Computed values

Within r2SCAN, Ga2GeSe [I-42d] is found to have an average linear thermal expansion coefficient at 300 K of 8.9 ppm/K, an average linear CTE (300–1000 K) of 9.4 ppm/K, a fully quasi-harmonic thermal expansion coefficient at 300 K of 9.3 ppm/K, a mode-averaged Grüneisen parameter ⟨γ⟩ at T = 300 K of 0.95, a thermal pressure slope αV·KT at 300 K of 1.6 MPa/K and a ΔVZP/V_static of 0.42 % of volume.
In6WO12 [R-3] was studied in r2SCAN, where its average linear thermal expansion coefficient at 300 K equals 6.9 ppm/K, its average linear CTE (300–1000 K) equals 8.2 ppm/K, its fully quasi-harmonic thermal expansion coefficient at 300 K equals 7.1 ppm/K, its mode-averaged Grüneisen parameter ⟨γ⟩ at T = 300 K equals 1.35, its thermal pressure slope αV·KT at 300 K equals 3.5 MPa/K and its ΔVZP/V_static equals 0.63 % of volume.
Within r2SCAN, MgZn3O4 [Cm] is found to have an average linear thermal expansion coefficient at 300 K of 4.3 ppm/K, an average linear CTE (300–1000 K) of 6.0 ppm/K, a fully quasi-harmonic thermal expansion coefficient at 300 K of 4.4 ppm/K, a mode-averaged Grüneisen parameter ⟨γ⟩ at T = 300 K of 0.66, a thermal pressure slope αV·KT at 300 K of 1.8 MPa/K and a ΔVZP/V_static of 0.76 % of volume.
ZrSiTe [P4/nmm] was studied in r2SCAN+rVV10, where its average linear thermal expansion coefficient at 300 K equals 12.9 ppm/K, its fully quasi-harmonic thermal expansion coefficient at 300 K equals 14.3 ppm/K, its electronic component αe of the coefficient of thermal expansion equals 0.3 ppm/K, its mode-averaged Grüneisen parameter ⟨γ⟩ at T = 300 K equals 0.80, its thermal pressure slope αV·KT at 300 K equals 1.4 MPa/K and its ΔVZP/V_static equals 0.46 % of volume.
L12 Ni3Ge was studied in r2SCAN, where its average linear thermal expansion coefficient at 300 K equals 12.3 ppm/K, its average linear CTE (300–1000 K) equals 13.0 ppm/K, its fully quasi-harmonic thermal expansion coefficient at 300 K equals 13.2 ppm/K, its electronic component αe of the coefficient of thermal expansion equals 0.1 ppm/K, its mode-averaged Grüneisen parameter ⟨γ⟩ at T = 300 K equals 2.19 and its thermal pressure slope αV·KT at 300 K equals 7.7 MPa/K.
Ag3Sn2Ge3P6 [I-43m] was studied in r2SCAN, where its average linear thermal expansion coefficient at 300 K equals 11.2 ppm/K, its average linear CTE (300–1000 K) equals 11.8 ppm/K, its fully quasi-harmonic thermal expansion coefficient at 300 K equals 11.9 ppm/K, its mode-averaged Grüneisen parameter ⟨γ⟩ at T = 300 K equals 1.29, its thermal pressure slope αV·KT at 300 K equals 2.3 MPa/K and its ΔVZP/V_static equals 0.46 % of volume.
α-ZrSi [Pnma] was studied in r2SCAN, where its average linear thermal expansion coefficient at 300 K equals 7.5 ppm/K, its average linear CTE (300–1000 K) equals 8.2 ppm/K, its fully quasi-harmonic thermal expansion coefficient at 300 K equals 7.7 ppm/K, its mode-averaged Grüneisen parameter ⟨γ⟩ at T = 300 K equals 1.58, its thermal pressure slope αV·KT at 300 K equals 3.3 MPa/K and its ΔVZP/V_static equals 0.46 % of volume. In the lab, ZrSi (phase not stated) shows a linear thermal expansion coefficient of 8.3 10⁻⁶/K.
Within r2SCAN, M'-type YTaO4 is found to have an average linear thermal expansion coefficient at 300 K of 8.3 ppm/K, an average linear CTE (300–1000 K) of 9.5 ppm/K, a fully quasi-harmonic thermal expansion coefficient at 300 K of 8.9 ppm/K, a mode-averaged Grüneisen parameter ⟨γ⟩ at T = 300 K of 1.40, a thermal pressure slope αV·KT at 300 K of 3.6 MPa/K and a ΔVZP/V_static of 0.66 % of volume. In experiments on YTaO4 (C2/c), the linear thermal expansion coefficient is 10 10⁻⁶/K (polycrystal, 298 to 1673 K, push-rod dilatometry).
La3YO6 [Ia-3] was studied in r2SCAN, where its average linear thermal expansion coefficient at 300 K equals 7.5 ppm/K, its average linear CTE (300–1000 K) equals 8.4 ppm/K, its fully quasi-harmonic thermal expansion coefficient at 300 K equals 7.8 ppm/K, its mode-averaged Grüneisen parameter ⟨γ⟩ at T = 300 K equals 1.34, its thermal pressure slope αV·KT at 300 K equals 2.7 MPa/K and its ΔVZP/V_static equals 0.54 % of volume.
ordered Mg0.5Zn0.5O [Pmc21] was studied in r2SCAN, where its average linear thermal expansion coefficient at 300 K equals 4.7 ppm/K, its average linear CTE (300–1000 K) equals 6.5 ppm/K, its fully quasi-harmonic thermal expansion coefficient at 300 K equals 4.7 ppm/K, its mode-averaged Grüneisen parameter ⟨γ⟩ at T = 300 K equals 0.69, its thermal pressure slope αV·KT at 300 K equals 1.9 MPa/K and its ΔVZP/V_static equals 0.82 % of volume.
Within r2SCAN, Sc4Ge2O [I4/mmm] is found to have an average linear thermal expansion coefficient at 300 K of 13.5 ppm/K, a mode-averaged Grüneisen parameter ⟨γ⟩ at T = 300 K of 1.94, a thermal pressure slope αV·KT at 300 K of 4.1 MPa/K, a ΔVZP/V_static of 0.58 % of volume, a volume V at T = 300 K of 18.39 A^3/atom and a density at 300 K of 4.40 g/cm3.
CoSn2 [I4/mcm] was studied in r2SCAN, where its average linear thermal expansion coefficient at 300 K equals 16.9 ppm/K, its average linear CTE (300–1000 K) equals 17.4 ppm/K, its fully quasi-harmonic thermal expansion coefficient at 300 K equals 19.4 ppm/K, its electronic component αe of the coefficient of thermal expansion equals 0.1 ppm/K, its mode-averaged Grüneisen parameter ⟨γ⟩ at T = 300 K equals 2.28 and its thermal pressure slope αV·KT at 300 K equals 5.0 MPa/K.